First-principles data

1. Sr₂CaAuN [No. 123]: r²SCAN+rVV10 permittivity at 633 nm (ε1) 0.87, permittivity at 633 nm (ε2) 3.3
2. NbWSi [No. 62], on the lattice of HfWSi: PBEsol density of states within about 0.4 eV of the Fermi level 0.657 states/eV per atom
3. Sr₂Zn₂Sb₃ [No. 12], Mössbauer signal from 121Sb nuclei: r²SCAN+rVV10 mean isomer shift against InSb 0.93 mm/s
4. Ta₂Mn₃Al [No. 123], -3.6% biaxial strain in the (110) plane: rMS-RPBEl magnetic moment 0.27 μB/atom
5. Cu₃Au₈Al₂ [No. 65]: r²SCAN formation energy -0.12 eV/atom
6. Ba₅Ru₂O₁₀(101̄0) slab [No. 194], a half layer of Ba₄O₂ termination above 2 O, from the bulk band edges: HSE06 surface electron affinity 1.61 eV
7. Rb₂PtCl₆(111) covered by SnSe₂(0001): r²SCAN+rVV10 with HSE06 band edges valence offset (film less substrate) 0.99 eV, conduction offset (film less substrate) -0.75 eV
8. Sr₈Rh₃IrO₁₆ [No. 82]: r²SCAN volume 13.8 Å³/atom
9. BiInTeS₂ [No. 11]: HSE06 computed band gap 1.61 eV
10. Ag7PbF12 [Cm]: r²SCAN volume 15.3 Å³/atom
11. GdPd₃ [No. 221]: optB86b-vdW (remark: in its own antiferromagnetic order) magnetic moment 0.00 μB/atom [experimental value: saturation moment per atom 1.75 μB (cubic AuCu3 type, 1.8 K, isothermal magnetisation)]
12. LiScAlBiO₆ [No. 146]: SOGGA computed smallest direct gap 1.412 eV
13. C₁₈H₁₂MnNO₇ [No. 2]: r²SCAN+rVV10 field gradient Vzz (N) -4.33 ×10²¹ V/m², field gradient's asymmetry (N) 0.21, quadrupole coupling size (N) 2.14 MHz, highest NQR line (N) 1.72 MHz, field gradient Vzz (Mn) 5.51 ×10²¹ V/m², field gradient's asymmetry (Mn) 0.99
14. Mg2C3 [Pnnm], interstitial H: r²SCAN with HSE06 band edges transition level above valence band (+1/0) 1.44 eV, transition level below conduction band (+1/0) 0.99 eV
15. La₂PtSi [No. 11]: r²SCAN electrons per atom (filled shells, Si 3p) 3.0, band centre from the Fermi level (filled shells, Si 3p) -2.09 eV
16. Ti2NbCu6Al3 [P4/mmm], -1% biaxial strain in the (001) plane: PBEsol density of states within about 0.4 eV of the Fermi level 0.620 states/eV per atom, spin polarisation near the Fermi level 0.24 %, largest spin moment on one atom 0.401 μB, energy relative to the unstrained cell 1.340 meV/atom, mean in-plane stress, positive in tension -1.553 GPa
17. Hf₄ZrZn [No. 123]: r²SCAN nearest neighbours (Hf–Zn) 2.88 Å, nearest neighbours (Hf–Hf) 3.10 Å, nearest neighbours (Zr–Zr) 3.19 Å
18. SrAu₂SnSe₄ [No. 23], mobile holes (h⁺): HSE06 + SOC Seebeck coefficient at 900 K (doping 1e+18 per cm³) 569 μV/K, Seebeck coefficient at 900 K (doping 1e+19 per cm³) 372 μV/K, Seebeck coefficient at 900 K (doping 1e+20 per cm³) 182 μV/K, Seebeck coefficient at 900 K (doping 1e+21 per cm³) 46 μV/K
19. SrHfO₃ (strontium hafnate) [No. 63], Ag_Sr defect (4-fold site), 1 in 8: HSE06 lattice constant a 8.140 Å, lattice constant b 8.177 Å, lattice constant c 8.148 Å, mean distance from the doped site to its 4 nearest neighbours 2.414 Å, change in volume per atom -0.881 %
20. CdZn₄Te₄Se [No. 44]: r²SCAN and r²SCAN+rVV10 (remark: signs depend on the cell's orientation) Pockels coefficient (r51) 3.80 pm/V, Pockels coefficient (r13) 3.80 pm/V, Pockels coefficient (r42) -3.69 pm/V, Pockels coefficient (r23) -3.60 pm/V, Pockels coefficient (r33) 0.08 pm/V
21. POCl₃ [No. 31]: r²SCAN+D3(BJ) volume 27.5 Å³/atom
22. NbSnPtTe₆ [No. 146], +2% biaxial strain in the (0001) plane: HISS density of states within about 0.2 eV of the Fermi level 0.340 states/eV per atom
23. AgAlSiS₄ [No. 82]: HSE06+BSE binding energy of the lowest direct exciton 0.331 eV, refractive index at 589 nm with excitons 2.477
24. PtIn₆Si₂O₉ [No. 225], mobile electrons: HSE06 + SOC Seebeck coefficient at 900 K (doping 1e+18 per cm³) -614 μV/K, Seebeck coefficient at 900 K (doping 1e+19 per cm³) -416 μV/K, Seebeck coefficient at 900 K (doping 1e+20 per cm³) -225 μV/K, Seebeck coefficient at 900 K (doping 1e+21 per cm³) -76 μV/K